Calculated properties

hybrid DFT (HSE06) run on CdZnS2 (P-4m2), at 0.5 GPa finished: calculated direct band gap = 2.586 eV
DFT (r2SCAN) run on TiSn(PO4)2 (#11) finished: high-frequency edge of the phonon DOS = 1278 1/cm, frequency of the highest longitudinal optical (LO) mode at the Γ point = 1278 1/cm, average phonon frequency = 478 1/cm, Debye characteristic temperature from the first moment of the phonon spectrum = 918 K, largest phonon DOS gap = 196 1/cm, zero-point energy (ZPE) = 89.0 meV atom⁻¹
hybrid DFT (HSE06) run on AlB6N7 (#5), neutral H in an interstitial position (H_{i}), 56-atom cell, μ_i = μ_i(pure element) finished: formation energy E_f = 4.38 eV
DFT (r2SCAN) run on scandium cobalt germanide (ScCo2Ge2) (#139) finished: electron occupation of the 3d subshell per scandium atom = 1.9, band center ε_3d − E_F of occupied Sc states = -2.28 eV, electron occupation of the 3d subshell per cobalt atom = 8.0, band center ε_3d − E_F of occupied Co states = -2.00 eV, electron occupation of the 4s subshell per germanium atom = 1.4, band center ε_4s − E_F of occupied Ge states = -9.72 eV
r2SCAN+rVV10 run on KTlZrTe3 (P21/m) finished: E(VB) − E(VB−1) = 0.29 eV
r2SCAN+rVV10 run on tin sulfide (SnS3) (#1) finished: theoretical density = 3.64 g/cm3, cohesive energy = 3.55 eV per atom
DFT (r2SCAN) run on palladium bismuth antimonide (Pd3Bi2Sb) (#63), 121Sb nuclear gamma resonance (NGR) spectrum finished: δ(Sb) relative to InSb = -0.26 mm/s, Sb quadrupole interaction eQV_zz = 1.29 mm/s, EFG V_zz (Sb) = -2.94 ×10²¹ V/m², quadrupole asymmetry parameter for antimony = 0.24
HSE06 with spin–orbit coupling run on ordered SiSe1.5S0.5 (#8), free carriers (electrons) finished: (S²σ/τ)_max at T = 300 K = 4.9 ×10¹⁰ W/(m K² s), (S²σ/τ)_max at T = 600 K = 13 ×10¹⁰ W/(m K² s), (S²σ/τ)_max at T = 900 K = 25 ×10¹⁰ W/(m K² s)
r2SCAN+rVV10 run on tellurite (TeO2) finished: V/N = 15.2 A^3/atom [measured: volume = 15.36 Å³/atom (diffraction)]
r2SCAN+U run on PbNiTeO6 (#163) finished: electron effective mass m* = 0.26 m0
DFT (r2SCAN) run on calcium beryllium oxide (Ca12Be17O29) (#216) finished: V/N = 11.8 A^3/atom [measured: volume = 11.89 Å³/atom (diffraction)]
DFT (PBEsol) run on rubidium platinum sulfide (Rb2Pt3S4) (#69) finished: V/N = 24.7 A^3/atom [measured: volume = 25.59 Å³/atom (diffraction)]